Simulation summary

- Pd6S [P-31c]: r2SCAN meta-GGA energy of formation -0.2 eV/atom
- Sc2In4O9 [P-3c1]: HSE06 hybrid DFT calculated least direct gap 4.14 eV, calculated band gap with spin-orbit coupling 4.01 eV
- SnTa2O6 [C2/c], Cl on O's site, site 8f at 0.07 0.08 0.59, in the growth that favours it most: r2SCAN with HSE06 band edges formation energy with Fermi level in mid gap 1.64 eV
- wurtzite AlN [P63mc], C on N's site next to Y on Al's site: r2SCAN meta-GGA metastable transition level above valence band (+3/+2) 0.08 eV, metastable transition level above valence band (+2/+1) -0.22 eV, metastable transition level above valence band (+1/0) 0.10 eV
- Al5Fe2Ti [I4/mmm]: MACE-MPA-0 (machine-learned potential) (remark: doubtful: it relaxed to a cell whose proportions differ from the given one's by over 8%) volume 14 Å³/atom
- Lu0.5Tb0.5VO4 [I4_1/amd], chemically disordered alloy: r2SCAN meta-GGA energy of formation -3.3 eV/atom
- Ru4Cu3SrO12 [Im-3]: r2SCAN meta-GGA mean Bader charge (Sr) 1.61 e, mean Bader charge (Cu) 1.22 e, mean Bader charge (Ru) 1.80 e, mean Bader charge (O) -1.04 e
- Ga3CoY4 [Pmm2]: r2SCAN meta-GGA mean spins with what they induce (Co) 1.04 μB
- hafnium aluminum silicon oxide glass (Hf0.5Al0.28Si0.22O1.86): r2SCAN+rVV10 (remark: a learned potential made the glass) Cahill-Pohl minimum thermal conductivity at 300 K 0.95 W/(m K), Cahill-Pohl minimum thermal conductivity at high temperature 1.1 W/(m K), longitudinal speed of sound 4.78 km/s, transverse speed of sound 2.65 km/s
- PbTi2C MAX phase: Eliashberg theory (on r2SCAN's linear response, with PBEsol's spin-orbit correction) Sommerfeld coefficient γ in r2SCAN, with any correction for spin-orbit coupling 6.71 mJ/(mol K²), superconducting temperature by anisotropic Eliashberg theory in r2SCAN, with any correction for spin-orbit coupling 0.3 K, electron-phonon coupling λ 0.36, superconducting temperature by isotropic Eliashberg theory 0.2 K, London penetration depth without defects in r2SCAN, with any correction for spin-orbit coupling 54 nm, coherence length without defects in r2SCAN, with any correction for spin-orbit coupling 2691 nm
- Cs2ZnH4 [Pnma]: r2SCAN meta-GGA vibrational free energy (50 K) 96 meV/atom, vibrational free energy (100 K) 91 meV/atom, vibrational free energy (200 K) 73 meV/atom, vibrational free energy (298 K) 49 meV/atom, vibrational free energy (600 K) -57 meV/atom, vibrational free energy (1000 K) -247 meV/atom
- Al3PdRu2 [Cmmm]: r2SCAN meta-GGA elastic constant (C44) 121 GPa, elastic constant (C55) 125 GPa, elastic constant (C66) 133 GPa
- L10 PdFe [P4/mmm]: r2SCAN meta-GGA site moments (Fe) 3.26 μB, site moments (Pd) 0.37 μB; vs expt.: ordered moment 3.01 μB (for Fe, extrapolated from room temperature to 0 K, by neutron diffraction), ordered moment 0.3 μB (for Pd, extrapolated from room temperature to 0 K, by neutron diffraction)
- demicheleite-(Br) (BiSBr) [Pnma]: RPBE (remark: it relaxed far from the starting structure) lattice constant a 9.649 Å, lattice constant b 4.199 Å, lattice constant c 12.629 Å; vs expt.: a = 8.02, b = 4.01, c = 9.7 Å (diffraction, on the paper's own axes)
- Gd3Bi5O12 [I-43m], at 300 K: r2SCAN meta-GGA frequency below which heat is carried (50%) 31 cm-1, frequency below which heat is carried (90%) 103 cm-1
- Co2MnAs(100) surface [Fm-3m]: r2SCAN meta-GGA work function 4.9 eV
- Al3Ru2Ta [P4mm]: r2SCAN meta-GGA resistivity from phonons at 300 K (in the basal plane) 39.97 μΩ cm, resistivity from phonons at 300 K (along c) 124.3 μΩ cm, electron-phonon coupling constant λ 0.422, electrons' mean free path at 300 K 4.973 nm
- ScSr3P3 [P2_1/c], manganese at the scandium position (MnSc): r2SCAN+rVV10 with HSE06 band edges (remark: further charges may be stable) zero phonon line (electron capture at charge 0) 1.29 eV, relaxation energy (electron capture at charge 0) 0.35 eV, mean phonon energy (electron capture at charge 0) 29 meV, emission peak if radiative (electron capture at charge 0) 0.94 eV
- Cd3As2O8 [P-1], in the Cu3As2O8 lattice: GGA-PBEsol calculated band gap 1.6 eV
- VPu2Tl3Se6 [C2/m]: r2SCAN+rVV10 field gradient Vzz (V) 1.93 ×10²¹ V/m², field gradient's asymmetry (V) 0.09, quadrupole coupling size (V) 2.43 MHz, highest NQR line (V) 0.520 MHz
- MoO3(001) surface [Pbcn]: r2SCAN meta-GGA surface ionization energy 8.0 eV; vs expt.: MoO3 (Pnma): surface ionisation energy 9.5 eV
- NiCo4 [Immm]: DFT-LDA density of states within about 0.2 eV of the Fermi level 1.189 states/eV per atom, spin polarisation near the Fermi level -71.47 %, largest spin moment on one atom 1.595 μB
- Ba3Sn5 [Cmcm]: the bands' velocities (r2SCAN, with PBEsol's spin-orbit correction) plasma energy in r2SCAN 2.01 eV
- Zn3Pd2Ni2 [R-3m]: r2SCAN meta-GGA absorption of a small sphere in water (400 to 700 nm) 21 μm²/μm³, absorption of a small sphere in water (700 to 1350 nm) 5.2 μm²/μm³
- Th3La2(001) surface [Immm]: r2SCAN+rVV10 surface energy 0.9 J/m2
- Ir2Y2Ge [C2/c]: HSE06 hybrid DFT calculated band gap 0.0 eV
- BiAlP2O8 [C2/m]: r2SCAN meta-GGA bulk over shear modulus 1.56, longitudinal sound speed 6.32 km/s, transverse sound speed 3.71 km/s, mean sound speed 4.11 km/s, Debye temperature 540 K, minimum lattice thermal conductivity 1.5 W/(m K)
- CaNiSnO(PO4)2 [Pnma], 119Sn Mössbauer spectrum: r2SCAN meta-GGA isomer shift against CaSnO3 or SnO2 (Sn) 0.07 mm/s, quadrupole splitting (Sn) 1.28 mm/s, field gradient Vzz (Sn) -15.3 ×10²¹ V/m², field gradient's asymmetry (Sn) 0.23
- HfO2 [C2/m]: GGA-PBEsol (remark: doubtful: two programs disagree under PBEsol) mean linear thermal expansion coefficient at 300 K 0.809 10⁻⁶/K; vs expt.: HfO2 (monoclinic, P21/c): linear thermal expansion coefficient 6.3 10⁻⁶/K (298 to 1773 K)
- Ho3TbS6 [P2_1/m], magnesium at the terbium position (MgTb): r2SCAN with HSE06 band edges (remark: further charges may be stable; 4f levels left out) transition level above valence band (+1/-1) 0.38 eV, transition level below conduction band (+1/-1) 1.52 eV
- Al2CoMn(102) surface [P4/mmm]: r2SCAN meta-GGA adsorption energy of Cl by r2SCAN -1.616 eV
- TiCsGeI6 [C2]: r2SCAN+U+rVV10 nearest neighbours (Ti–I) 2.82 Å, nearest neighbours (Ge–I) 2.94 Å, nearest neighbours (Cs–I) 3.77 Å